## Sc6IrO12 in R-3
GW (G0W0@r2SCAN) results
calculated bandgap: 1.88 eV

## KInSe2 in I4/mcm
r2SCAN+rVV10 results
calculated bandgap: 2.21 eV
experiment: KInSe2 (C2/c): optical gap 2.71 eV (at an unstated temperature, from a Tauc plot of absorption, on a film)

## F1 Lu1 O3 Se1 in P2_1/m
HSE06 results
electronic contribution to the dielectric constant: 2.77
index of refraction: 1.67
refractive index anisotropy (Δn): 0.214
below-bandgap Fresnel reflectance: 0.062
electronic part of the polarisability (αel): 8.50 Å³ per formula unit

## Al2 Fe3 Ga1 in P4/mmm, -1.2% biaxial strain in the (001) plane
PET-OMat-S (machine-learned potential) results
minimum optical phonon frequency ω_min at the Γ point (imaginary modes negative): 146.0 cm-1

## Ba1 Cu1 Se3 Y1 in Cmcm
PBEsol results
minimum optical phonon frequency ω_min at the Γ point (imaginary modes negative): 47.45 cm-1
mean phonon thermal conductivity κph at a temperature of 300 K: 2.091 W/m·K
orientation-averaged phonon thermal conductivity at 300 K for isotopically pure material: 2.110 W/m·K

## W2V2Si3Ge in Pm
r2SCAN+SOC results
mean atomic volume: 14.3 Å^3/atom

## TaMoSb in P4/nmm
r2SCAN+rVV10 results
average interband ε₂ between 800 and 2500 nm: 38

## xenon(II) bromide in I4/mmm
SevenNet-0+D3(BJ) (machine-learned potential) results
remark: doubtful: it relaxed to a cell whose proportions differ from the given one's by over 8%
minimum optical phonon frequency ω_min at the Γ point (imaginary modes negative): 65.35 cm-1

## Cu2 In1 Pd4 Sn1 in Cmmm
r2SCAN results
mean atomic volume: 15.3 Å^3/atom

## Mn1 Ni1 Se2 in P-4m2
r2SCAN+rVV10 results
Js: 0.42 T
spin polarization at the Fermi level: 100 %

## Hf1 O4 V1 in C2/m, +2.4% biaxial strain in the (001) plane
PBEsol results
magnetization M: 0.17 Bohr magnetons per atom

## Be1 Cd4 Se1 Te4 in R3m
PBEsol+D3(BJ) results
electron effective mass: 0.08 m_e

## Np1 Te3 in Cmcm
r2SCAN+rVV10 results
magnetization M: 0.00 Bohr magnetons per atom

## Cu3 P1 Te4 in I-42m
HSE06 results
DOS within ~0.2 eV of EF: 0.033 states/eV per atom

## Am1 B6 O12 Ra2 in R-3
HSE06 results
calculated lowest direct bandgap: 1.24 eV

## Be1 P4 Zn1 in C222_1
r2SCANh results
calculated bandgap: 1.78 eV